Simulation summary

## PdAgAl$_2$ [Fm$\bar{3}$m, no. 225]
r2SCAN meta-GGA results
states at the Fermi level: 0.20 per eV per atom

## Ca3Cu2Ga4 [C2/m]
r2SCAN meta-GGA results
energy of formation: -0.43 eV/atom

## RbGaH$_2$AsO$_4$F$_3$ [C2/c, no. 15]
r2SCAN meta-GGA results
remark: without LO-TO splitting
top optical phonon: 3225 cm-1

## LiSrSb [P$\bar{6}$m2, no. 187]
rSCAN results
energy of formation: -1.02 eV/atom

## LaRhSn3 [I4mm], (100) surface, 4.7 Å film
HSE06 hybrid DFT results
remark: doubtful
density of states within about 0.2 eV of the Fermi level: 0.647 states/eV per atom

## Ga3Sn5 [Cmmm], 119Sn Mössbauer spectrum
r2SCAN meta-GGA results
mean isomer shift against CaSnO3 or SnO2: 2.83 mm/s

## arsenene on MoSi2N4
r2SCAN+rVV10 with HSE06 band edges results
remark: this method failed a lab check: barrier for holes
hole barrier from the lower sheet into the upper: -0.346 eV

## Ir$_2$Zn$_2$Ga [P4/mbm, no. 127], neutral Zn monovacancy (VZn), simulation box of 30 atoms
r2SCAN meta-GGA results
density of states within about 0.4 eV of the Fermi level: 0.178 states/eV per atom

## Cu$_7$Al$_3$ [C2/m, no. 12]
r2SCAN meta-GGA results
mean Bader basin volume (Cu): 14.2 Å³
mean Bader basin volume (Al): 7.6 Å³

## MnPd$_7$Sb$_2$ [I4/mmm, no. 139]
r2SCAN meta-GGA results
calculated band gap: 0.00 eV

## Mn$_2$Pd$_2$PtCu$_2$ [C2/m, no. 12]
r2SCAN meta-GGA results
electrons per atom (filled shells, Cu 3d): 9.8
band centre from the Fermi level (filled shells, Cu 3d): -2.69 eV

## Cu$_2$ZrTeSeS [C2/m, no. 12]
r2SCAN meta-GGA results
field gradient Vzz (Se): -10.7 ×10²¹ V/m²
field gradient's asymmetry (Se): 0.35
field gradient Vzz (S): 5.00 ×10²¹ V/m²
field gradient's asymmetry (S): 0.51
quadrupole coupling size (S): 8.39 MHz
highest NQR line (S): 4.38 MHz

## Rb$_3$TaBr$_2$F$_6$ [C2/m, no. 12]
r2SCAN shifted to the HSE06 gap results
refractive index at long wavelengths: 1.48
electronic permittivity: 2.18
refractive index at 589 nm: 1.49
birefringence at long wavelengths: 0.020
birefringence at 589 nm: 0.022
Abbe number: 46

## Pd2Au6Bi [C2/m]
r2SCAN meta-GGA results
mean interband ε2 from 800 to 2500 nm: 54

## PtSnSe$_4$ [P2/m, no. 10], conduction-band electrons
r2SCAN with spin–orbit coupling results
remark: The undoped crystal's own electrons and holes change the coefficient by 10 μV/K or more up to 10¹⁸ per cm³ at 600 K and up to 10¹⁹ at 900 K, and the second set's often at heavier doping and lower temperature too. Those values hang on the gap, and on giving electrons and holes the same relaxation time. r2SCAN usually makes a gap too narrow. HSE06 gives these bands a gap of 0.86 eV
highest power factor over relaxation time (300 K): 27 ×10¹⁰ W/(m K² s)
highest power factor over relaxation time (600 K): 60 ×10¹⁰ W/(m K² s)
highest power factor over relaxation time (900 K): 85 ×10¹⁰ W/(m K² s)

## Ag$_3$Ni$_2$O$_4$ [P6$_3$/mmc, no. 194]
r2SCAN meta-GGA results
volume: 11.6 Å³/atom
measured: volume 11.72 Å³/atom (diffraction)